orthorhombic NaBa$_{3}$Sm$_{3}$Si$_{6}$O$_{20}$ [Ama2]; HSE (remark: 4f levels left out); calculated band gap E$_{g}$ 6.4 eV
orthorhombic cobalt platinum nickel silicide (CoPtNi$_{2}$Si$_{4}$) [Fmm2], ordering with I4mm symmetry, 100% of pairs unlike; HSE; calculated band gap E$_{g}$ 0.0 eV
Hf5Co4Pd [P4/mmm]; r²SCAN; calculated band gap E$_{g}$ 0.0 eV
TiSe2S [P21/m]; r²SCAN; calculated band gap E$_{g}$ 0.3 eV
rhombohedral Na$_{3}$Sn$_{2}$ClF$_{6}$ [R$\bar{3}$c], geometry optimized with r2SCAN; HISS; calculated band gap E$_{g}$ 4.6 eV; vs experiment: band gap 3.88 eV (UV-vis-NIR diffuse reflectance)
monoclinic Nb$_{3}$Te$_{4}$S$_{2}$ [C2/m]; r2SCAN+rVV10; calculated band gap E$_{g}$ 0.0 eV
monoclinic hafnium cobalt palladium arsenide (Hf$_{3}$Co$_{2}$Pd$_{2}$As$_{4}$) [Pm]; HSE; calculated band gap E$_{g}$ 0.0 eV
tetragonal Ag$_{2}$AlBS$_{4}$ [I$\bar{4}$], under biaxial strain of +1.5% in the (001) plane; HSE; calculated band gap E$_{g}$ 3.2 eV
monoclinic strontium tin telluride (SrSn$_{5}$Te$_{6}$) [C2/m]; r2SCAN+rVV10; calculated band gap E$_{g}$ 0.5 eV
orthorhombic barium zinc oxysulfide (BaZnOS) [Cmcm], geometry optimized with r2SCAN; CAM-B3LYP; calculated band gap E$_{g}$ 6.4 eV; vs experiment: band gap 3.9 eV (powder, diffuse reflectance)
monoclinic NiZnBi intermetallic [P2$_{1}$/m]; r²SCAN; calculated band gap E$_{g}$ 0.0 eV
GaSc2N3 [Cmcm], -1.5% biaxial strain in the (100) plane; HSE; calculated band gap E$_{g}$ 2.2 eV
monoclinic Ra$_{4}$Sr$_{2}$Se$_{5}$S [C2/m]; HSE12; calculated band gap E$_{g}$ 3.3 eV
TiGeO4 [P-421m]; HSE; calculated band gap E$_{g}$ 3.3 eV
triclinic C$_{15}$H$_{17}$NO$_{2}$ [P$\bar{1}$]; HSE; calculated band gap E$_{g}$ 4.3 eV
tetragonal TaMo intermetallic [I4/mmm]; HSE; calculated band gap E$_{g}$ 0.0 eV
hexagonal americium triiodide (AmI$_{3}$) [P6$_{3}$/m]; GGA-PBEsol (remark: doubtful); calculated band gap E$_{g}$ 0.0 eV
La2PdPtSi4 [Amm2]; r²SCAN; calculated band gap E$_{g}$ 0.0 eV
rhombohedral strontium manganese fluoride (SrMnF$_{6}$) [R$\bar{3}$]; HSE; calculated band gap E$_{g}$ 5.6 eV
BaCu(SeO3)2 [P21/c]; HSE; calculated band gap E$_{g}$ 3.5 eV
AgZn2GaS4 [I-42m]; HSE; calculated band gap E$_{g}$ 2.6 eV
monoclinic strontium pyrotantalate (Sr$_{2}$Ta$_{2}$O$_{7}$) [C2/m]; HSE; calculated band gap E$_{g}$ 6.1 eV; vs experiment: Sr2Ta2O7 (Cmcm): band gap 4.6 eV
CaBiO2Cl [Cmcm]; HSE; calculated band gap E$_{g}$ 4.6 eV
Ca3Ti2O7 [Imm2]; r²SCAN; calculated band gap E$_{g}$ 2.6 eV; vs experiment: Ca3Ti2O7 (Cmc21): band gap 3.94 eV (single crystal, 300 K, optical absorption)
orthorhombic La$_{3}$SiO$_{2}$N$_{3}$ [Fmm2]; HSE; calculated band gap E$_{g}$ 2.5 eV
tetragonal Na$_{2}$AgSiO$_{4}$ [P4/nmm]; HSE; calculated band gap E$_{g}$ 1.9 eV
strontium mercury oxide (SrHgO$_{2}$), (11-20) film, ~12 Å thick; HSE; calculated band gap E$_{g}$ 3.6 eV
NaBrCl2 [R-3m]; LDA (VWN); calculated band gap E$_{g}$ 1.9 eV
monoclinic yttrium scandate (YScO$_{3}$) [P2$_{1}$/m]; evGW0@r2SCAN; calculated band gap E$_{g}$ 6.0 eV; vs experiment: YScO3 (phase not stated): band gap 5.8 eV (film, co-sputtered on Ge)
rhombohedral barium samarium oxide (Ba$_{3}$Sm$_{4}$O$_{9}$) [R3]; r2SCANh (remark: 4f levels left out); calculated band gap E$_{g}$ 4.8 eV
rhombohedral PaHTeSe [R3m]; HSE; calculated band gap E$_{g}$ 1.6 eV
orthorhombic copper tin telluride (Cu$_{2}$SnTe$_{3}$) [Imm2], under an applied pressure of 1.5 GPa; optB86b-vdW; calculated band gap E$_{g}$ 0.0 eV